Computed values

According to PBEsol, Li4AgBr5 (R3m) has a formation energy of -1.40 eV/atom. According to r²SCAN+rVV10, Ca3P2 (Ia-3) has a mean electron effective mass of 0.91 m_e. According to DD-RSH-CAM, LiVCl6 (R-3) has a theoretical excess of the least direct gap over the band gap by DD-RSH-CAM of 0.03 eV. According to r²SCAN with HSE06 band edges, Si$_{P}$ in β-RuP$_{4}$ (#2) (2i position, fractional coordinates 0.21, 0.7, 0.88) has a unpaired electrons (charge 0) of 1 and a unpaired electrons (charge -1) of 0.00. According to r2SCAN, NaIn(TeO$_{3}$)$_{2}$ (#61) has a lattice constant a of 8.314 Å, a lattice constant b of 13.644 Å and a lattice constant c of 10.667 Å. Experiment gives NaIn(TeO3)2 (Pbca) a = 8.265, b = 13.568, c = 10.673 Å (298 K, diffraction, on the paper's own axes). At the r²SCAN+rVV10 level, Ca$_{2}$CdBiSb (#36) shows an energy above hull of 0.0 meV/atom, a cohesive energy of 3.11 eV/atom, a density of 5.81 g/cm³ and a formation energy with spin-orbit coupling of -0.876 eV/atom. At the r2SCAN level, La4CO3 (P2/c) shows a colour CIELAB (L*) of 55, a colour CIELAB (a*) of -4, a colour CIELAB (b*) of 16 and a colour CIELAB (C*) of 16. At the r²SCAN+U level, Cl1 Co1 O6 Se2 Sm1 (P-1, no. 2) shows an effective density of valence states at 300 K of 8.6e+20 per cm³, a distance to the next valence band of its spin of 0.01 eV and a distance to the valence top of the other spin of 0.07 eV. According to r²SCAN+rVV10, cubic PbTe (100) covered by orthorhombic CuTe (001) has a shortest distance across of 3.77 Å and an interface dipole of 0.14 eV. According to r²SCAN with HSE06 band edges, Er$_{Sr}$ in Sr(NO$_{3}$)$_{2}$ (#205) (equilibrated with the crystal's decomposition phases) (remark: further charges may be stable) has a formation energy with Fermi level at valence band top (charge +1) of 0.09 eV, a formation energy with Fermi level at valence band top (charge 0) of 4.22 eV and a formation energy with Fermi level at valence band top (charge -1) of 9.21 eV. According to r2SCAN, Ta$_{2}$Rh$_{5}$Ge (#55) has a field gradient Vzz (Ta) of -7.05 ×10²¹ V/m², a field gradient's asymmetry (Ta) of 0.27, a quadrupole coupling size (Ta) of 541 MHz, a highest NQR line (Ta) of 115 MHz, a field gradient Vzz (Ge) of 6.80 ×10²¹ V/m² and a field gradient's asymmetry (Ge) of 0.53. At the r2SCAN level, Sn3Pd2Ce (Pbcm, #57) shows a volume of 22.7 Å³/atom.